Computed values

| Crystal | Symmetry | Theory | Remark | E$_{f}$ [eV per atom] | experiment |
|---|---|---|---|---|---|
| C15 HfCo2 | Fd-3m | r2SCAN meta-GGA | - | -0.28 | formation enthalpy = -118.2 kJ/mol (298 K, direct synthesis calorimetry) |
| SnRhCa$_{3}$ | Fmmm, orthorhombic | r2SCAN meta-GGA | - | -0.52 | - |
| Bi3SbO7 | P-1 | r2SCAN meta-GGA | - | -1.42 | - |
| Ga$_{2}$MgAs$_{2}$ | R-3m, rhombohedral | r2SCAN+rVV10 | - | -0.42 | - |
| TlBi$_{2}$O$_{4}$F | C2/m, monoclinic | RPA@r2SCAN | doubtful: it includes the strain energy of another functional's geometry | -1.35 | - |
| Al$_{4}$Ru$_{5}$IrMo$_{2}$ | I4/mmm, tetragonal | HSE06 hybrid DFT | - | -0.68 | - |
| GaHfPd$_{2}$ | P6$_{3}$/mmc, hexagonal | r2SCAN meta-GGA | - | -0.76 | - |
| Rh$_{2}$Ni$_{5}$Ta | Pbam, orthorhombic | r2SCAN meta-GGA | - | -0.19 | - |